With a hybrid's calculation of manganese's light (HSE06 ΔSCF on r2SCAN+U's structure, scaled to measurement), we obtain for smithsonite (ZnCO3) in R-3c an emission energy Eem of Mn²⁺ of 1.896 eV.
With r2SCAN+U+rVV10, we obtain for CdMnBr4 in R-3m, #166 an effective density of states for holes at T = 300 K of 1.6e+20 cm^-3, a splitting between the top valence band and the next same-spin band of 0.00 eV and an energy offset to the valence-band maximum of the other spin channel of 0.53 eV.
Calculations on ottemannite Sn2S3 in Pnma (on the r2SCAN+rVV10 structure) with diffusion Monte Carlo yield a cohesive energy per atom of 3.64 eV/atom.
With rev-vdW-DF2, we obtain for AgCuAl2S4 in I-4 a cell volume per atom of 19.8 Å3/atom.
Calculations on Mn2ZrS6 in P-3m1 with hybrid DFT (HSE06) yield a theoretical bandgap of 0.08 eV.
Calculations on Pd3Sb2S2 in I213 with DFT (r2SCAN) yield a S 3p orbital occupancy per atom of 4.5 and a centroid of the occupied S 3p PDOS (EF = 0) of -3.91 eV.
With r2SCAN+D3(BJ)-ATM, we obtain for CeSnO4 in P4/mmm, #123 (-4.5% (001) biaxial strain) a total energy per atom referenced to zero strain of 77.58 meV atom⁻¹ and a mean biaxial stress (tension positive) of -24.13 GPa.
With r2SCAN+rVV10, we obtain for Cs3LaAc2Te6 in C2/m, #12 a Cs 5p orbital occupancy per atom of 6.0, a normalized first moment of the occupied Cs 5p projected density of states about the VBM of -8.10 eV, a La 5d orbital occupancy per atom of 1.7, a La 4f orbital occupancy per atom of 0.2, a normalized first moment of the occupied La 4f projected density of states about the VBM of -0.56 eV and an Ac 6d orbital occupancy per atom of 1.8.
With r2SCAN+rVV10 and r2SCAN, we obtain for wurtzite CdS in P63mc a strongest IR peak position of 238 cm-1, an intensity of the strongest infrared line of 355 km/mol, a total integrated IR intensity of 545 km/mol and an ωLO,max of 300 cm-1. Experiment gives it a zone-centre LO phonon of 305 cm⁻¹.
With r2SCAN + spin-orbit coupling, we obtain for holes in Lu3TaO7 in P-1, #2 a maximum S²σ/τ at 300 K of 7.2 ×10¹⁰ W/(m K² s), a maximum S²σ/τ at 600 K of 9.2 ×10¹⁰ W/(m K² s) and a maximum S²σ/τ at 900 K of 9.2 ×10¹⁰ W/(m K² s).
Calculations on the (10-10) surface of SrBiTaO6 in P-31c (ending in Bi (out of BiTa) over half a plane of O, half a plane of O, Ta (out of BiTa) and Sr2O4) with DFT (r2SCAN) yield an E_surf of 1.23 J m⁻².
Calculations on SrMgAl in C2/m, #12 with DFT (r2SCAN) yield a ρ × λ (worst axis) of 35.4 ×10⁻¹⁶ Ω m².
With DFT (r2SCAN), we obtain for La3CS2 in C2/c, #15 a mean atoms-in-molecules (AIM) basin volume for La of 22.3 Å3, a mean atoms-in-molecules (AIM) basin volume for C of 22.9 Å3 and a mean atoms-in-molecules (AIM) basin volume for S of 28.3 Å3.
With r2SCAN+D3(BJ), we obtain for ordered InGaTe1.5Se1.5 in Cm, #8 an average distance between each Se atom and its closest neighbour of 2.473 angstrom and an average distance between each Te atom and its closest neighbour of 2.595 angstrom.
With DFT (r2SCAN), we obtain for CaGe2F6 in C2/c, #15 an energy above hull (E_hull) of 62 meV atom⁻¹, an energy of cohesion of 4.55 eV/atom and a theoretical density of 2.78 g/cm3.
Calculations on BaSn4(PO4)6 in R-3, #148 with DFT (r2SCAN) yield an average partial charge on barium by Bader partitioning of 1.70 e, an average partial charge on tin by Bader partitioning of 2.77 e, an average partial charge on phosphorus by Bader partitioning of 3.91 e and an average partial charge on oxygen by Bader partitioning of -1.51 e.